Simulation summary

## zinc-blende manganese(II) telluride
r2SCAN+rVV10 results
pressure coefficient of the band gap dE_g/dP: -51.2 meV/GPa
computed volume deformation potential of the band gap a$_V$: 2.16 eV
computed derivative of the smallest direct gap with respect to ln V: 2.16 eV
relative change in magnetic moment per unit volumetric strain, (dM/M)/(dV/V): 0.22
bulk modulus B: 42.2 GPa
lab value: MnTe (F-43m): bulk modulus = 37 GPa (film, from Brillouin-scattering elastic constants)

## AlGeO$_3$ (P$\bar{3}$1m)
r2SCAN's harmonic phonons results
band-gap ZPR (fixed lattice, r2SCAN phonons): -466 meV
band gap renormalization at room temperature (fixed lattice, r2SCAN phonons): -553 meV

## La$_3$Au$_4$Al$_2$ (C2/m), (010) surface plane, outermost layer La$_3$Au$_4$Al$_2$, subsurface La$_3$Au$_4$Al$_2$
r²SCAN results
work function Φ: 3.61 eV

## Sc$_6$Si$_2$Bi (Immm)
r²SCAN results
atomic volume: 21.6 Å³ per atom

## Mn$_6$AlP$_4$ (P$\bar{6}$m2)
r²SCAN results
mean Mn Bader volume: 10.4 Å³
mean Al Bader volume: 8.1 Å³
mean P Bader volume: 17.1 Å³

## La$_2$Co$_3$Ni$_7$ (Pmma)
r²SCAN results
incompressibility: 135 GPa

## ZrSeS (P2$_1$/m), at 600 kelvin
r2SCAN+rVV10 results
upper cut-off frequency enclosing 50% of the integrated spectral thermal conductivity κ(ω): 43 1/cm
upper cut-off frequency enclosing 90% of the integrated spectral thermal conductivity κ(ω): 123 1/cm

## CaFe2Ti2(PO4)6 (R3)
r2SCAN+U results
constant-volume specific heat (Cv, 298 K): 0.702 J/(g K)

## Sr$_3$Cu$_4$Ag$_2$ (C2/m)
r²SCAN results
spectral extent of optical hyperbolicity: 0.00 eV
average imaginary part of the interband relative permittivity (800–2500 nm): 20

## PuFe$_2$AsN (Cmcm)
r²SCAN results
net magnetic moment μ: 0.22 μB/atom

## C4H16In2N2Sb2Se7 (C2/c)
r2SCAN+rVV10 results
m$_e$* (2° from [001]): 0.54 m₀
electron m* (∥ b): 1.4 m₀
electron eff. mass (2° off the (100) normal): 9.2 m₀

## C$_{13}$H$_8$Br$_2$ClNO (P$\bar{1}$)
r2SCAN+rVV10 results
computed bandgap energy: 2.24 eV

## tetragonal double perovskite Sr$_2$GaSbO$_6$, (121) surface plane
r²SCAN results
remark: may be polar
specific surface energy: 1.36 J m-2

## La$_2$Ni$_2$Al (C2/c)
r²SCAN results
abs. cross section per particle volume (small sphere in water, 400–700 nm): 14 μm²/μm³
abs. cross section per particle volume (small sphere in water, 700–1350 nm): 4.4 μm²/μm³

## Ge$_2$ON$_2$ (Imm2)
r²SCAN results
remark: signs depend on the cell's orientation
piezoelectric coefficient e15: 0.18 C/m²
piezoelectric coefficient e24: 0.42 C/m²
piezoelectric coefficient e31: -0.13 C/m²
piezoelectric coefficient e32: 0.20 C/m²
piezoelectric coefficient e33: -0.06 C/m²

## Hf3TiO8 (P-1), electrons
r2SCAN+SOC results
remark: The electrons are so heavy that they may hop rather than move in bands, which the calculation assumes
S (600 K, doping 1e+18 cm⁻³): -814 μV/K
S (600 K, doping 1e+19 cm⁻³): -616 μV/K
S (600 K, doping 1e+20 cm⁻³): -417 μV/K
S (600 K, doping 1e+21 cm⁻³): -217 μV/K

## Y$_7$ScO$_{12}$ (C2/c), O 1s level
HSE results
BE relative to the VBM: 526.00 eV

## SrBi$_3$O$_4$I$_3$ (I4mm)
r2SCAN+rVV10 results
electron mass m* in the basal (ab) plane: 0.20 m₀
electron mass parallel to the c-axis: 7.5 m₀

## Ge$_2$TeSe (Pmc2$_1$)
HSE results
computed minimum direct band gap: 0.56 eV
computed band gap with SOC: 0.39 eV
computed lowest direct bandgap including spin-orbit interaction: 0.47 eV

## Fr$_2$LiAmI$_6$ (Fm$\bar{3}$m)
r2SCAN+rVV10 results
saturation magnetization: 0.16 T

## SrRhAl4Si2 (P4/mmm)
r²SCAN results
abs. cross section per particle volume (small sphere in water, 400–700 nm): 12 μm²/μm³
abs. cross section per particle volume (small sphere in water, 700–1350 nm): 5.3 μm²/μm³

## Ra2UHfO6 (Fm-3m)
r2SCAN+U results
hull distance: 2 meV atom⁻¹
density ρ: 9.70 g/cm³

## Sr$_2$Pd$_2$Cu (C2/c)
r²SCAN results
partial DOS of Sr 4d states at E$_F$ per eV and Sr atom: 0.32
partial DOS of Pd 4d states at E$_F$ per eV and Pd atom: 0.095
partial DOS of Cu 3d states at E$_F$ per eV and Cu atom: 0.074

## CaLaFeVO6 (P1)
r2SCAN+U shifted to the HSE06 gap results
computed absorption onset relative to the band gap: 0.23 eV
E$_{onset}$ (direct absorption, α = 10/μm): 3.29 eV
direct contribution to the absorption coefficient at 589 nm: 0.00 per μm
η$_{max}$ of an ideal 0.5 μm thick solar cell (direct transitions only): 5.8 %